Experiment gives YAu (Pm-3m) a volume of 22.54 Å³/atom (diffraction). r2SCAN gives B2 YAu a volume of 23.0 Å^3/atom.
In the lab, HfGeO4 (I41/a) shows a volume of 10.34 Å³/atom (diffraction). PBEsol predicts that HfGeO4 [I41/a] has a volume of 10.2 Å^3/atom.
Experiment gives NaUO3 (Pnma) a volume of 14.14 Å³/atom (diffraction). r2SCAN gives cubic NaUO3 [Im-3, cubic] a volume of 14.4 Å^3/atom.
r2SCAN gives trigonal Eu2H2S [P-3m1, trigonal] a volume of 18.9 Å^3/atom.
r²SCAN+rVV10 gives tetragonal CrTiO4 [I-4m2, tetragonal] a volume of 10.9 Å^3/atom.
r²SCAN+rVV10 predicts that cubic Cs2WO4 [Fd-3m, cubic] has a volume of 22.1 Å^3/atom.
r2SCAN gives hexagonal Sc2Zr12Ni10Cu41 [P-6, hexagonal] a volume of 13.5 Å^3/atom.
PBE predicts that MoPH [P-6m2] has a volume of 11.3 Å^3/atom.
r2SCAN predicts that cubic Ti3InH3 [Pm-3n, cubic] has a volume of 11.2 Å^3/atom.
r2SCAN predicts that monoclinic BaPt(CN)4 [C2/m, monoclinic] (no spin) has a volume of 20.1 Å^3/atom.
r²SCAN+U+rVV10 gives rhombohedral MnBr3 [R3, rhombohedral] a volume of 27.4 Å^3/atom.
Experimentally, unstrained MgO (Fm-3m) has a volume of 9.33 Å³/atom (298 K, diffraction). WC predicts that periclase (MgO) (-2.4% biaxial strain in the (111) plane) has a volume of 9.0 Å^3/atom.
Measurements on ZrS (P4/nmm) find a volume of 19.88 Å³/atom (diffraction). CHGNet 0.3.0 (machine-learned potential) gives tetragonal ZrS [P4/nmm, tetragonal] a volume of 18.5 Å^3/atom.
When unstrained BaS (Fm-3m) is measured, the volume is 32.58 Å³/atom (diffraction). PET-OMAD-S (machine-learned potential) gives rock salt BaS [Fm-3m, cubic] (-1% biaxial strain in the (001) plane) a volume of 31.4 Å^3/atom.
Measurements on MgAg2Cd (Fm-3m) find a volume of 18.29 Å³/atom (diffraction). PBEsol predicts that cubic MgAg2Cd [Fm-3m, cubic] has a volume of 17.8 Å^3/atom.
As measured, unstrained Be2C (Fm-3m) has a volume of 6.77 Å³/atom (diffraction). PET-OMat-S (machine-learned potential) predicts that antifluorite Be2C (+1.5% biaxial strain in the (001) plane) has a volume of 7.0 Å^3/atom.
r²SCAN+rVV10 predicts that triclinic Na3Ni5O10Br2 [P1, triclinic] has a volume of 14.4 Å^3/atom.
In experiments on Mg2P2Se6 (R-3), the volume is 23.91 Å³/atom (diffraction). rev-vdW-DF2 gives Mg2P2Se6 [R-3] a volume of 23.9 Å^3/atom.
r2SCAN predicts that Ba3Al2Si4 [P-3m1] has a volume of 27.1 Å^3/atom.
r2SCAN predicts that Cu2ZnO2 [I-42d] has a volume of 12.2 Å^3/atom.
r2SCAN predicts that RbPbBiF6 [Cmcm] has a volume of 17.5 Å^3/atom.
PET-OMat-S (machine-learned potential) predicts that Hf2ZrCN2 [P-3m1] has a volume of 12.1 Å^3/atom.
r2SCAN gives C15 LuAl2 a volume of 19.0 Å^3/atom.
r²SCAN+U gives orthorhombic NaCaCo2F7 [Imma, orthorhombic] a volume of 12.6 Å^3/atom.